DFT results

formula, symmetry, functional, result, lab value
NbRhSn, F-43m, PET-OMAD-S (machine-learned potential), lowest optical phonon at the zone centre (negative if imaginary) 191.0 cm⁻¹; mean linear thermal expansion coefficient at 300 K 8.110 10⁻⁶/K; mean Grüneisen parameter at 300 K 1.912; heat capacity at constant pressure at 300 K 71.22 J/(mol K); entropy at 298.15 K 94.98 J/(mol K), -
CSi₇, Pmm2, DFT (PBEsol), lowest optical phonon at the zone centre (negative if imaginary) 122.4 cm⁻¹; mean linear thermal expansion coefficient at 300 K 2.468 10⁻⁶/K; mean Grüneisen parameter at 300 K 0.432; heat capacity at constant pressure at 300 K 152.16 J/(mol K); entropy at 298.15 K 140.80 J/(mol K), -
SrCaAgBi, F4̄3m, DFT (PBEsol), lowest optical phonon at the zone centre (negative if imaginary) 56.64 cm⁻¹; mean linear thermal expansion coefficient at 300 K 19.41 10⁻⁶/K; mean Grüneisen parameter at 300 K 1.581; heat capacity at constant pressure at 300 K 100.60 J/(mol K); entropy at 298.15 K 195.00 J/(mol K), -
MgBe2P2, P-3m1, r2SCAN meta-GGA, lowest optical phonon at the zone centre (negative if imaginary) 172.6 cm⁻¹; mean linear thermal expansion coefficient at 300 K 10.81 10⁻⁶/K; thermal expansion coefficient across the c axis at 300 K 9.555 10⁻⁶/K; thermal expansion coefficient along the c axis at 300 K 13.34 10⁻⁶/K; mean Grüneisen parameter at 300 K 1.317; heat capacity at constant pressure at 300 K 101.00 J/(mol K), -
AlNbO₄, P2/c, r2SCAN meta-GGA, lowest optical phonon at the zone centre (negative if imaginary) 156.6 cm⁻¹; mean linear thermal expansion coefficient at 300 K 4.337 10⁻⁶/K; mean Grüneisen parameter at 300 K 0.962; heat capacity at constant pressure at 300 K 104.70 J/(mol K); entropy at 298.15 K 83.04 J/(mol K), "AlNbO4 (C2/m): heat capacity 98.88 J/(mol K) (polycrystal, 273 K, DSC)"
InBPAs, P3m1, r2SCAN meta-GGA, lowest optical phonon at the zone centre (negative if imaginary) 71.75 cm⁻¹; mean linear thermal expansion coefficient at 300 K 6.491 10⁻⁶/K; thermal expansion coefficient across the c axis at 300 K 7.979 10⁻⁶/K; thermal expansion coefficient along the c axis at 300 K 3.517 10⁻⁶/K; mean Grüneisen parameter at 300 K 0.888; heat capacity at constant pressure at 300 K 84.16 J/(mol K), -
In3PAs2, Imm2, DFT (PBEsol), lowest optical phonon at the zone centre (negative if imaginary) 48.37 cm⁻¹; mean linear thermal expansion coefficient at 300 K 4.888 10⁻⁶/K; mean Grüneisen parameter at 300 K 0.606; heat capacity at constant pressure at 300 K 140.88 J/(mol K); entropy at 298.15 K 221.58 J/(mol K), -
La₂O₂Te, I4/mmm, r2SCAN meta-GGA, lowest optical phonon at the zone centre (negative if imaginary) 72.69 cm⁻¹; mean linear thermal expansion coefficient at 300 K 11.51 10⁻⁶/K; thermal expansion coefficient across the c axis at 300 K 11.68 10⁻⁶/K; thermal expansion coefficient along the c axis at 300 K 11.15 10⁻⁶/K; mean Grüneisen parameter at 300 K 1.499; heat capacity at constant pressure at 300 K 112.95 J/(mol K), -
fluorite-type Al₂Cu, -, PET-OMAD-S (machine-learned potential), lowest optical phonon at the zone centre (negative if imaginary) 260.1 cm⁻¹; mean linear thermal expansion coefficient at 300 K 12.38 10⁻⁶/K; mean Grüneisen parameter at 300 K 1.543; heat capacity at constant pressure at 300 K 68.58 J/(mol K); entropy at 298.15 K 76.80 J/(mol K), "Al2Cu (I4/mcm): linear thermal expansion coefficient 16.1 10⁻⁶/K, heat capacity 73.56 J/(mol K) (290 to 373 K, mean over 17-100 C)"
hexagonal OsB, -, PET-OMAD-S (machine-learned potential), lowest optical phonon at the zone centre (negative if imaginary) 593.2 cm⁻¹; mean linear thermal expansion coefficient at 300 K 4.167 10⁻⁶/K; thermal expansion coefficient across the c axis at 300 K 3.514 10⁻⁶/K; thermal expansion coefficient along the c axis at 300 K 5.472 10⁻⁶/K; mean Grüneisen parameter at 300 K 1.454; heat capacity at constant pressure at 300 K 36.74 J/(mol K), -
AlBN₂, Pmn2₁, r2SCAN meta-GGA, lowest optical phonon at the zone centre (negative if imaginary) 295.1 cm⁻¹; mean linear thermal expansion coefficient at 300 K 3.470 10⁻⁶/K; mean Grüneisen parameter at 300 K 1.039; heat capacity at constant pressure at 300 K 50.56 J/(mol K); entropy at 298.15 K 29.656 J/(mol K), -
Hf₃Ga, Pm3̄n, DFT (PBEsol), lowest optical phonon at the zone centre (negative if imaginary) 89.40 cm⁻¹; mean linear thermal expansion coefficient at 300 K 9.485 10⁻⁶/K; mean Grüneisen parameter at 300 K 1.616; heat capacity at constant pressure at 300 K 100.68 J/(mol K); entropy at 298.15 K 166.80 J/(mol K), -
InAl₂As₃, I4̄m2, r2SCAN meta-GGA, lowest optical phonon at the zone centre (negative if imaginary) 68.37 cm⁻¹; mean linear thermal expansion coefficient at 300 K 4.743 10⁻⁶/K; mean Grüneisen parameter at 300 K 0.650; heat capacity at constant pressure at 300 K 136.02 J/(mol K); entropy at 298.15 K 182.34 J/(mol K), -
TaMoRuPt, Pmmm, PET-OMAD-S (machine-learned potential), lowest optical phonon at the zone centre (negative if imaginary) 120.8 cm⁻¹; mean linear thermal expansion coefficient at 300 K 7.353 10⁻⁶/K; mean Grüneisen parameter at 300 K 2.411; heat capacity at constant pressure at 300 K 96.60 J/(mol K); entropy at 298.15 K 137.80 J/(mol K), -
HfTe, P-6m2, r2SCAN meta-GGA, lowest optical phonon at the zone centre (negative if imaginary) 175.8 cm⁻¹; mean linear thermal expansion coefficient at 300 K 8.309 10⁻⁶/K; mean Grüneisen parameter at 300 K 1.550; heat capacity at constant pressure at 300 K 48.82 J/(mol K); entropy at 298.15 K 76.18 J/(mol K), -
SrMgSn, Pnma, DFT (PBEsol), lowest optical phonon at the zone centre (negative if imaginary) 57.95 cm⁻¹; mean linear thermal expansion coefficient at 300 K 16.11 10⁻⁶/K; mean Grüneisen parameter at 300 K 1.378; heat capacity at constant pressure at 300 K 73.44 J/(mol K); entropy at 298.15 K 118.35 J/(mol K), -
Y4AsTe3, Cmmm, r2SCAN meta-GGA, lowest optical phonon at the zone centre (negative if imaginary) 54.45 cm⁻¹; mean linear thermal expansion coefficient at 300 K 11.83 10⁻⁶/K; mean Grüneisen parameter at 300 K 1.644; heat capacity at constant pressure at 300 K 198.72 J/(mol K); entropy at 298.15 K 320.80 J/(mol K), -
PtRh, R3̄m, DFT (PBEsol), lowest optical phonon at the zone centre (negative if imaginary) 127.1 cm⁻¹; mean linear thermal expansion coefficient at 300 K 8.008 10⁻⁶/K; thermal expansion coefficient across the c axis at 300 K 7.848 10⁻⁶/K; thermal expansion coefficient along the c axis at 300 K 8.329 10⁻⁶/K; mean Grüneisen parameter at 300 K 2.427; heat capacity at constant pressure at 300 K 50.76 J/(mol K), -
W₃Mo, Pm3̄n, DFT (PBEsol), lowest optical phonon at the zone centre (negative if imaginary) 98.68 cm⁻¹; mean linear thermal expansion coefficient at 300 K 4.402 10⁻⁶/K; mean Grüneisen parameter at 300 K 1.636; heat capacity at constant pressure at 300 K 96.16 J/(mol K); entropy at 298.15 K 131.96 J/(mol K), -
Sc₅InN₆, P3̄m1, PET-OMAD-S (machine-learned potential), lowest optical phonon at the zone centre (negative if imaginary) 90.51 cm⁻¹; mean linear thermal expansion coefficient at 300 K 8.130 10⁻⁶/K; mean Grüneisen parameter at 300 K 1.693; heat capacity at constant pressure at 300 K 235.3 J/(mol K); entropy at 298.15 K 213.1 J/(mol K), -
Ge3HfO8, C2/m, r2SCAN meta-GGA, lowest optical phonon at the zone centre (negative if imaginary) 83.45 cm⁻¹; mean linear thermal expansion coefficient at 300 K 3.955 10⁻⁶/K; mean Grüneisen parameter at 300 K 0.985; heat capacity at constant pressure at 300 K 212.8 J/(mol K); entropy at 298.15 K 184.8 J/(mol K), -
Ga₅P₄As, Imm2, r2SCAN meta-GGA, lowest optical phonon at the zone centre (negative if imaginary) 73.22 cm⁻¹; mean linear thermal expansion coefficient at 300 K 5.048 10⁻⁶/K; mean Grüneisen parameter at 300 K 0.727; heat capacity at constant pressure at 300 K 220.8 J/(mol K); entropy at 298.15 K 270.4 J/(mol K), -
Ga₂B₃P₅, Imm2, DFT (PBEsol), lowest optical phonon at the zone centre (negative if imaginary) 83.16 cm⁻¹; mean linear thermal expansion coefficient at 300 K 3.377 10⁻⁶/K; mean Grüneisen parameter at 300 K 0.603; heat capacity at constant pressure at 300 K 181.6 J/(mol K); entropy at 298.15 K 169.8 J/(mol K), -
Mo2RhPt, Pmmm, DFT (PBEsol), lowest optical phonon at the zone centre (negative if imaginary) 117.0 cm⁻¹; mean linear thermal expansion coefficient at 300 K 7.260 10⁻⁶/K; mean Grüneisen parameter at 300 K 2.388; heat capacity at constant pressure at 300 K 97.92 J/(mol K); entropy at 298.15 K 131.52 J/(mol K), -